DFT results

compound & space group & system & theory & result & measured \\
\hline
perovskite BaZrS3 & #62 & element: Ba & r²SCAN, harmonic, at constant volume & harmonic vibrational heat capacity at 298 K calculated with r2SCAN 116.0 J/(mol K) & heat capacity 125.6 J/(mol K) (powder, 298.15 K, low-temperature calorimetry) \\
Ba6SbSe4 & #63 & - & r²SCAN+rVV10 & energy above the hull (EAH) 34 meV per atom; cohesive energy E_c 4.46 eV/atom; total DOS at the Fermi energy 0.12 per eV per atom; unenhanced Sommerfeld coefficient γ 3.1 mJ/(mol K²); crystallographic density D_x 4.88 g cm⁻³; formation enthalpy with spin-orbit coupling -2.015 eV/atom & - \\
AuSb3 & #65 & - & r²SCAN+rVV10 & energy above the hull (EAH) 51 meV per atom; cohesive energy E_c 3.04 eV/atom; total DOS at the Fermi energy 0.46 per eV per atom; unenhanced Sommerfeld coefficient γ 4.32 mJ/(mol K²); crystallographic density D_x 9.18 g cm⁻³; formation enthalpy with spin-orbit coupling 0.007 eV/atom & - \\
Ni2MnRhO6 & #146 & - & r²SCAN+U & energy above the hull (EAH) 87 meV per atom; total DOS at the Fermi energy 0.42 per eV per atom; unenhanced Sommerfeld coefficient γ 9.8 mJ/(mol K²); crystallographic density D_x 6.31 g cm⁻³ & - \\
Mn2CrTaO6 & #146 & - & r²SCAN+U & entropy of lattice vibrations at 50 K 10 J/(mol K); entropy of lattice vibrations at 100 K 44 J/(mol K); entropy of lattice vibrations at 200 K 124 J/(mol K); entropy of lattice vibrations at 298 K 194 J/(mol K); entropy of lattice vibrations at 600 K 345 J/(mol K); entropy of lattice vibrations at 1000 K 467 J/(mol K) & - \\
TlEu2S3 & P-3m1 & - & r²SCAN+rVV10 & energy above the hull (EAH) 0.0 meV per atom; cohesive energy E_c 4.58 eV/atom; total DOS at the Fermi energy 1.16 per eV per atom; unenhanced Sommerfeld coefficient γ 16.38 mJ/(mol K²); crystallographic density D_x 6.31 g cm⁻³; formation enthalpy with spin-orbit coupling -1.842 eV/atom & - \\
SrMg3Zn3 & #176 & - & DFT-r2SCAN & energy above the hull (EAH) 98 meV per atom; cohesive energy E_c 1.69 eV/atom; total DOS at the Fermi energy 0.52 per eV per atom; unenhanced Sommerfeld coefficient γ 8.54 mJ/(mol K²); crystallographic density D_x 3.83 g cm⁻³ & - \\
V4Te7Se & #156 & - & PBEsol+DMFT & electronic specific heat coefficient C_el/T 141.8 mJ/(mol K²) & - \\